First-principles data

r2SCAN+U, with HSE06's ε∞ predicts that double perovskite YNMO has a static permittivity of 16.7.

PBE0 predicts that bixbyite indium oxide (Ia-3, No. 206) has a static permittivity of 10.4.

r2SCAN+rVV10 and PBEsol+U gives ZnMnGa4Se8 (C2) a static permittivity of 10.5.

HSE06+D3 gives high-temperature monoclinic Bi2MoO6 (remark: D3 may have made this false) a static permittivity of 27.2.

r2SCAN meta-GGA predicts that zirconium tungstate (P2_13, No. 198) has a static permittivity of 11.5.

r2SCAN+U and HSE06 gives Co2As2O5 (P-1) a static permittivity of 8.0.

r2SCAN+D3(BJ)-ATM predicts that cubic boron phosphide (+1% strain applied along the [110] axis) has a static permittivity of 8.8. Measurements on unstrained BP (F-43m) find a static permittivity of 11.

DFT (PBEsol) predicts that Cs3RbLi2P2 (Pm, No. 6) (remark: doubtful) has a static permittivity of 15.1.

r2SCAN meta-GGA predicts that Y2LuAlS6 (R3) has a static permittivity of 16.2.

r2SCAN meta-GGA gives Lu6UO12 (R-3, No. 148) a static permittivity of 15.4.

DFT (PBEsol) predicts that B2NP (Pmc2_1, No. 26) (remark: doubtful) has a static permittivity of 10.9.

r2SCAN+D3(BJ)-ATM gives MgY2F8 (C2/m, No. 12) (+1.5% strain applied along the [010] axis) a static permittivity of 8.3.

r2SCAN meta-GGA gives Y4N2S3 (C2/m, No. 12) a static permittivity of 14.2.

r2SCAN meta-GGA gives La(CN2)F (P2_1/m, No. 11) a static permittivity of 13.3.

DFT (PBEsol) predicts that Ba2GaO3Br (P4/nmm, No. 129) has a static permittivity of 16.6.

r2SCAN and r2SCAN+rVV10 gives CuGaI4 (I-4, No. 82) a static permittivity of 6.2.